First-principles data

* cubic manganese dioxide in Fd-3m, no. 227, double counting: following, kelvin: 600: PBEsol+DMFT at 600 K, paramagnetic gap of the paramagnet by DMFT 2.2 eV, paramagnet's largest lasting local moment along one axis by DMFT 2.9 μB, largest instantaneous local moment along one axis by DMFT 3.15 μB [measured: MnO2 (P42/mnm): band gap 0.26 eV (powder)]
* beta-brass (CuZn), (110)-oriented surface, d_slab = 6.3 Å: GGA-PBE (remark: doubtful) density of states within about 0.2 eV of the Fermi level 0.304 states/eV per atom